First-principles data

r2SCAN gives PtZrSb in Pnma a volume of 20.1 Å³/atom.
SevenNet-l3i5 (machine-learned potential) gives CrWZrC in P-6m2 a volume of 14.1 Å³/atom.
As measured, As4S3 (Pnma) has a volume of 26.08 Å³/atom (diffraction). r²SCAN+rVV10 predicts that dimorphite (tetraarsenic trisulfide) has a volume of 26.5 Å³/atom.
HSE06 gives AuK2Br5 in C2/m a volume of 36.2 Å³/atom.
r²SCAN+rVV10 predicts that AuPdRb5O2 in P4/mmm has a volume of 31.7 Å³/atom.
r2SCAN gives RuNaF6 in P312 a volume of 14.3 Å³/atom.
r²SCAN+rVV10 gives C12H15ClN4O8 in P-1 a volume of 8.9 Å³/atom.
r2SCAN gives SnCd5Ag2O8 in I4/mmm a volume of 13.1 Å³/atom.
HSE06 predicts that CrTi2H2 in I4/mmm has a volume of 9.7 Å³/atom.
r2SCAN predicts that Al5PSb4 in R3m has a volume of 27.6 Å³/atom.
r²SCAN+rVV10 gives Tl3Sc3HfSe8 in R-3m a volume of 26.9 Å³/atom.
Experimentally, BaTi(BO3)2 (R-3) has a volume of 11.92 Å³/atom (diffraction). r²SCANh gives dolomite-type barium titanium borate a volume of 12.0 Å³/atom.
MACE-MPA-0 (machine-learned potential) gives AgLaO in P4/nmm a volume of 21.3 Å³/atom.
HSE06 gives MnFe4Pt3Ni4 in Pmmm (remark: doubtful: it relaxed to a cell whose proportions differ from the given one's by over 8%) a volume of 13.3 Å³/atom.
PBEsol predicts that cesium hexafluoroiodate(V) (CsIF6) in R-3 has a volume of 19.1 Å³/atom.
PET-OMat-S (machine-learned potential) predicts that SnCu2Pd2 in C2/m (+2% equibiaxial strain in (001)) has a volume of 15.3 Å³/atom.